{"compound": "β-Bi2Ti4O11", "system": "conduction electrons", "method": "r2SCAN+SOC", "Seebeck coefficient at 600 K and a carrier concentration of 1e+18 cm⁻³ [μV K⁻¹]": -706, "Seebeck coefficient at 600 K and a carrier concentration of 1e+19 cm⁻³ [μV K⁻¹]": -508, "Seebeck coefficient at 600 K and a carrier concentration of 1e+20 cm⁻³ [μV K⁻¹]": -312, "Seebeck coefficient at 600 K and a carrier concentration of 1e+21 cm⁻³ [μV K⁻¹]": -130}
{"compound": "orthorhombic Mn1 Mo5 Nb6", "space_group": "Immm", "method": "r²SCAN", "plasma frequency [eV]": 4.59, "square root of the mean-square Fermi velocity [×10⁵ m/s]": 4.67, "bulk resistivity × electron mean free path [×10⁻¹⁶ Ω m²]": 12.1, "plasma frequency along the direction where it is lowest [eV]": 3.41, "maximum plasma energy ħω_p [eV]": 5.74, "resistivity × MFP along the best axis [×10⁻¹⁶ Ω m²]": 8.28}
{"compound": "AsSe2", "space_group": "C2/m", "system": "sheet, 3 layers", "method": "rVV10", "energy of cleavage [J/m^2]": 0.43}
{"compound": "monoclinic Ga2 O3 Ta1", "space_group": "P2_1/c", "method": "r²SCAN", "magnetic moment per atom [μ_B/atom]": 0.00}
{"compound": "Pt3Ni3Ge2Si", "space_group": "P-62m", "method": "MACE-MPA-0 (machine-learned potential)", "remark": "without LO-TO splitting", "top zone-centre optical mode [1/cm]": 344}
{"compound": "rhombohedral Ba1 Bi1 I1 Mg1", "space_group": "R-3m", "method": "r2SCAN+rVV10", "energy above the convex hull [meV/atom]": 46, "E_coh per atom [eV atom⁻¹]": 3.25, "mass per unit volume [g/cc]": 5.19, "formation energy per atom including spin-orbit coupling [eV atom⁻¹]": -1.213}
{"compound": "rhombohedral Ca1 O4 Pu1(11-20) slab", "space_group": "R-3m", "system": "5.8 Å film", "method": "HSE", "magnetic moment per atom [μ_B/atom]": 0.33}
{"compound": "tetragonal Ba1 In1 Sc1", "space_group": "P4/nmm", "method": "r²SCAN", "abs(CQ) for Sc [MHz]": 12.2, "highest zero-field quadrupole resonance frequency of the Sc nuclei [MHz]": 2.62, "zz component of the In electric-field-gradient tensor in its principal axis system [×10²¹ V/m²]": 8.21, "indium electric field gradient (EFG) asymmetry parameter": 0.00, "abs(CQ) for In [MHz]": 153, "highest zero-field quadrupole resonance frequency of the In nuclei [MHz]": 25.5}
{"compound": "orthorhombic Te1 Zr2", "space_group": "Pnma", "system": "at 300 K", "method": "r²SCAN", "cubic-to-harmonic force ratio in percent at classical thermal displacements": 15, "four-phonon percentage of the total scattering rate of heat-carrying phonons": 3, "coherences' conductivity κC as a percentage of total lattice thermal conductivity": 6}
{"compound": "orthorhombic Ni1 Sc2 Y1", "space_group": "Immm", "method": "r²SCAN", "plasma frequency [eV]": 3.90, "square root of the mean-square Fermi velocity [×10⁵ m/s]": 3.40, "bulk resistivity × electron mean free path [×10⁻¹⁶ Ω m²]": 11.7, "plasma frequency along the direction where it is lowest [eV]": 3.44, "maximum plasma energy ħω_p [eV]": 4.40, "resistivity × MFP along the best axis [×10⁻¹⁶ Ω m²]": 10.5}
{"compound": "orthorhombic La3 Ni3 Zn1", "space_group": "Cmcm", "method": "r²SCAN", "plasma frequency [eV]": 2.71, "square root of the mean-square Fermi velocity [×10⁵ m/s]": 2.83, "bulk resistivity × electron mean free path [×10⁻¹⁶ Ω m²]": 20.7, "plasma frequency along the direction where it is lowest [eV]": 2.24, "maximum plasma energy ħω_p [eV]": 3.23, "resistivity × MFP along the best axis [×10⁻¹⁶ Ω m²]": 15.5}
{"compound": "monoclinic Al1 Ir1 O3", "space_group": "Pc", "method": "r²SCAN", "V/N [Å^3/atom]": 9.8}
{"compound": "rhombohedral F12 K2 Li1 Rh3", "space_group": "R-3m", "method": "r2SCAN shifted to the HSE06 gap", "ordinary refractive index at 589 nm": 1.72, "real part of the refractive index for E ∥ c at 589 nm": 1.66}
{"compound": "tetragonal Cs4 Np3 O10", "space_group": "I4/mmm", "method": "r2SCAN+U", "distance between the nearest neptunium and oxygen atoms [Å]": 1.89, "distance between the nearest cesium and oxygen atoms [Å]": 3.12}
{"compound": "rhombohedral As2 Mg1 Te4", "space_group": "R-3m", "method": "HSE", "calculated direct gap Eg^dir [eV]": 1.12, "calculated SOC-corrected band gap [eV]": 0.91, "calculated spin-orbit-corrected direct band-gap energy [eV]": 0.93}
{"compound": "Mo3Ni3C", "space_group": "Fd-3m", "method": "r²SCAN", "saturation magnetization [T]": 0.097, "spin polarization of the density of states at the Fermi level [%]": -15}
{"compound": "BiScO3", "space_group": "R3m", "method": "r²SCAN", "abs(CQ) for Sc [MHz]": 12.3, "highest zero-field quadrupole resonance frequency of the Sc nuclei [MHz]": 2.64, "zz component of the O electric-field-gradient tensor in its principal axis system [×10²¹ V/m²]": 5.81, "oxygen electric field gradient (EFG) asymmetry parameter": 0.10, "abs(CQ) for O [MHz]": 3.59, "highest zero-field quadrupole resonance frequency of the O nuclei [MHz]": 1.08}
{"compound": "Hg4SeS3", "space_group": "Pmn21", "method": "r2SCAN+rVV10", "average volume of mercury atoms by Bader partitioning [Å3]": 25.7, "average volume of selenium atoms by Bader partitioning [Å3]": 30.2, "average volume of sulfur atoms by Bader partitioning [Å3]": 26.2}
{"compound": "Ba3ZnAl4", "space_group": "Pmmn", "method": "r²SCAN", "plasma frequency [eV]": 2.05, "square root of the mean-square Fermi velocity [×10⁵ m/s]": 3.33, "bulk resistivity × electron mean free path [×10⁻¹⁶ Ω m²]": 52.8, "plasma frequency along the direction where it is lowest [eV]": 1.03, "maximum plasma energy ħω_p [eV]": 3.09, "resistivity × MFP along the best axis [×10⁻¹⁶ Ω m²]": 32.4}
{"compound": "Cs2MgCdAg2S4", "space_group": "C222", "system": "on the lattice of Cs2MgZnAg2S4", "method": "GGA-PBEsol", "median ħω of optical transitions [eV]": 5.585}
{"compound": "hexagonal Ag1 F1", "space_group": "P6_3/mmc", "system": "hole carriers", "method": "HSE06+SOC", "Seebeck coefficient at 300 K and a carrier concentration of 1e+18 cm⁻³ [μV K⁻¹]": 755, "Seebeck coefficient at 300 K and a carrier concentration of 1e+19 cm⁻³ [μV K⁻¹]": 557, "Seebeck coefficient at 300 K and a carrier concentration of 1e+20 cm⁻³ [μV K⁻¹]": 361, "Seebeck coefficient at 300 K and a carrier concentration of 1e+21 cm⁻³ [μV K⁻¹]": 176}
{"compound": "tetragonal Ag1 Ga2 Sc1", "space_group": "P4/mmm", "method": "rSCAN", "V/N [Å^3/atom]": 17.5}
{"compound": "tetragonal Pd3 Pt12 Ru1", "space_group": "P4/mmm", "method": "r²SCAN", "Fermi-level DOS projected onto Ru 4d orbitals (per eV per Ru atom)": 1.79, "Fermi-level DOS projected onto Pd 4d orbitals (per eV per Pd atom)": 1.42, "Fermi-level DOS projected onto Pt 5d orbitals (per eV per Pt atom)": 1.37}
{"compound": "hexagonal Ba1 Pt1 Sb1", "space_group": "P-6m2", "method": "r²SCAN", "calculated VBM–CBM gap [eV]": 0.00, "measured": "band gap 0 eV (a metal, no gap)"}